r2SCAN run on (10-10)-oriented Ti2MnFe3 surface in No. 194 finished: surface energy = 2.52 J/m^2
r2SCAN shifted to the HSE06 gap run on Ag5PS4Cl2 in No. 38 finished: static refractive index n(0) = 2.34, electronic contribution to the dielectric constant = 5.49, n at 589 nm = 2.47, Δn (long-wavelength limit) = 0.071, birefringence (λ = 589 nm) = 0.102, Abbe no. = 13
r2SCAN run on FeCo3Al2 in No. 123 finished: μ_Fe = 3.03 μ_B, μ_Al = -0.04 μ_B
PBEsol+DMFT at 600 K with a fixed double counting, paramagnetic run on NiPd2Se in No. 63, double counting: fixed, bands: pbesol, kelvin: 600 finished: band gap of the paramagnetic state from DMFT = 0.0 eV, DMFT quasiparticle mass enhancement m*/mb = 2.06, γ_DMFT per f.u. = 14.7 mJ/(mol K²), largest screened local moment along one axis from paramagnetic DMFT = 0.43 μ_B, largest single-axis instantaneous local moment from dynamical mean-field theory = 1.03 μ_B
r2SCAN run on V5Mo2Cr2 in No. 2 finished: ρ = 7.53 g/cm³
r2SCAN run on (010)-oriented LuBiTe3 surface in No. 70 finished: surface energy = 0.23 J/m^2
r2SCAN run on MnNi7 in No. 123 finished: bulk elastic modulus = 202 GPa
HSE06 run on Sc2As in No. 129 finished: bulk elastic modulus = 91 GPa
r2SCAN+rVV10 run on ordered ZnSnSb0.5As1.5 in No. 5 finished: shear elastic modulus = 33 GPa, Young's modulus (Y) = 84 GPa
r2SCAN run on ordered Si0.5Sn0.5 in No. 1 finished: density of states N(E) averaged over approximately EF ± 0.4 eV = 0.065 states/eV per atom
r2SCAN run on ZnCr2Se2S2 in F-43m finished: convex hull distance ΔE_hull = 11 meV/atom, E_coh = 3.73 eV per atom, ρ = 4.82 g/cm³
PBEsol run on BaCdS2 in No. 62 finished: a-axis lattice constant = 7.172 Å, b lattice parameter = 4.156 Å, length of lattice vector c = 13.77 Å, ρ = 5.078 g/cm³, ⟨dNN⟩ = 2.655 Å, minimum distance between any two atoms = 2.486 Å; vs lab value: a = 7.278, b = 4.167, c = 13.919 Å (diffraction, on the paper's own axes)
r2SCAN with HSE06 band edges run on BiZnO3 in No. 146 finished: n-type pinning energy below the conduction band minimum = 1.32 eV
r2SCAN + spin-orbit coupling run on KNbSe2 in No. 194 finished: valence-band spin splitting = 0.00 meV, spin-splitting parameter α of the valence band = 0.00 eV Å, SOC-induced conduction-band spin splitting = 0.00 meV, k-linear conduction-band spin-splitting coefficient = 0.00 eV Å
r2SCAN+rVV10 run on C4H6CdN8S2 in No. 14 finished: geometric thickness of one layer (without vdW radii) = 10.83 Å, interlayer spacing in the crystal = 11.31 Å, min. interlayer contact length = 2.50 Å
r2SCAN+rVV10 run on C18H14F4I2N4 in No. 12 finished: convex hull distance ΔE_hull = 336 meV/atom, E_coh = 4.88 eV per atom, ρ = 2.29 g/cm³, energy of formation including the spin-orbit interaction = -0.188 eV per atom